| Compound | Space group | System | Functional | Result | experiment |
|---|---|---|---|---|---|
| AlBP2 | R3m | -1.5% equibiaxial strain in (11-20) | PBEsol on HSE06 bands+SOC | 300 K electron mobility averaged over x, y and z 667.0 cm²/(V s); μe,⊥(300 K) along the strain-plane normal 861.8 cm²/(V s); μp normal to the strained plane at 300 K 315.2 cm²/(V s) | - |
| body-centered cubic Rb | - | - | PET-OMAD-S (machine-learned potential) | atomic volume 84.5 A^3/atom | volume = 88.56 Å³/atom (90 K, diffraction) |
| Si(001) + 1 N + 3 H (structure 791485) | - | - | r²SCAN | energy change from the start -2.90 eV | - |
| Ag2TaNbO6 | R3 | - | HSE06 | theoretical minimum direct band gap 3.49 eV | - |
| Ba2In13BiTe2 | Cmcm | - | r²SCAN+rVV10 | density ρ 6.78 g/cm3; cohesive energy 3.01 eV per atom; electronic density of states at the Fermi level N(EF) 0.34 per eV per atom | - |
| VSbO4 | Cc | - | r²SCAN | electronic part of the relative permittivity (εel) 6.63; frequency of the lowest-lying optical mode 76 cm-1; wavenumber of the highest vibrational mode at the Brillouin zone center with TO–LO splitting 937 cm-1; max. principal BEC of V 6.93 e; maximum principal refractive index n_max 2.81 | - |
| LaPt2Si2 | P4/nmm | - | r²SCAN | atomic volume 18.3 A^3/atom | - |
| LaBr4O2(ClO2) | P-1 | - | r²SCAN | electronic part of the relative permittivity (εel) 4.31 | - |
| LiPbF3 | Pm-3m | constrained to the LiBaF3 lattice | GGA-PBEsol | theoretical energy gap 3.74 eV | - |
| EuH2B2O3 | P321 | - | r²SCAN | max. atomic moment 6.79 μ_B; magnetisation μ0M 1.16 T; energy gain of the FM state over the most stable alternative spin configuration 3 meV per magnetic atom | - |
| fluorite CaF2 | - | - | GGA-PBEsol | reciprocal of the direction-averaged inverse hole effective mass 1.901 m0; Voigt–Reuss–Hill shear modulus 42.07 GPa; VRH Young's modulus 108.8 GPa; C11 166.0 GPa; C12 48.18 GPa | shear modulus = 42 GPa (cubic, 293 K, polycrystal average from single-crystal data), Young's modulus = 103 GPa, C11 = 165 GPa (single crystal, 220 K), C12 = 44 GPa (single crystal, 298 K, adiabatic) |
| Os4Pd2P3 | I4/mmm | - | r²SCAN | density ρ 13.43 g/cm3; formation energy with respect to competing phases 228 meV atom⁻¹; cohesive energy 5.81 eV per atom; electronic density of states at the Fermi level N(EF) 0.63 per eV per atom | - |
| ScAlN2 | P-4m2 | +1.5% equibiaxial strain in (100) | GW (G0W0 from PBE) | theoretical smallest direct gap 4.000 eV | - |
| Bi2O2BrCl | Imma | 2D sheet, 1 ML | r²SCAN+D3(BJ) | cleavage energy 0.34 J m-2 | - |
| NaLi3Pt2Bi2 | P-4m2 | - | r²SCAN | density ρ 9.77 g/cm3; cohesive energy 3.21 eV per atom; electronic density of states at the Fermi level N(EF) 0.30 per eV per atom | - |
| B2AlN3 | Imm2 | - | GGA-PBEsol | softest optical mode frequency at q = 0 (negative if unstable) 349.4 cm-1; κl,avg (300 K) 153.7 W/(m·K); isotopically pure lattice thermal conductivity κ_pure at 300 K, averaged over x, y and z 163.1 W/(m·K) | - |
| fluorite-type PtSn2 | - | under uniaxial strain of +1.5% in the [111] direction | GGA-PBEsol | atomic volume 22.5 A^3/atom | unstrained PtSn2 (Fm-3m): volume = 22.19 Å³/atom (diffraction) |
| WRuN | R3m | - | LDA | density of electronic states g(E) within roughly 0.2 eV on either side of the Fermi level 0.463 states/eV per atom; mean carrier speed at the Fermi energy 3.603 10⁵ m/s | - |
| KLi2Bi | Pmmn | - | HSE06 | theoretical energy gap 0.83 eV | - |
| A15 Nb3Ir | - | - | r²SCAN | density of electronic states g(E) within roughly 0.2 eV on either side of the Fermi level 0.605 states/eV per atom | - |
| B2 RuTi | Pm-3m | - | GGA-PBEsol | density of electronic states g(E) within roughly 0.2 eV on either side of the Fermi level 0.262 states/eV per atom; mean carrier speed at the Fermi energy 6.898 10⁵ m/s; Voigt–Reuss–Hill shear modulus 116.9 GPa; VRH Young's modulus 300.9 GPa; C11 452.4 GPa; C12 126.3 GPa | - |
| Ca2ZnAs2 | I4/mmm | - | r²SCAN | reciprocal of the direction-averaged inverse hole effective mass 0.375 m0 | - |
| ZrFe4As2 | P42/mnm | - | GGA-PBEsol | max. atomic moment 1.45 μ_B; magnetisation μ0M 0.73 T; modulus of the electron spin polarization P(EF) 15 %; energy gain of the FM state over the most stable alternative spin configuration 30 meV per magnetic atom | - |
| CaCo2B2 | I4/mmm | - | r²SCAN | density ρ 4.82 g/cm3; cohesive energy 5.13 eV per atom; electronic density of states at the Fermi level N(EF) 0.16 per eV per atom | - |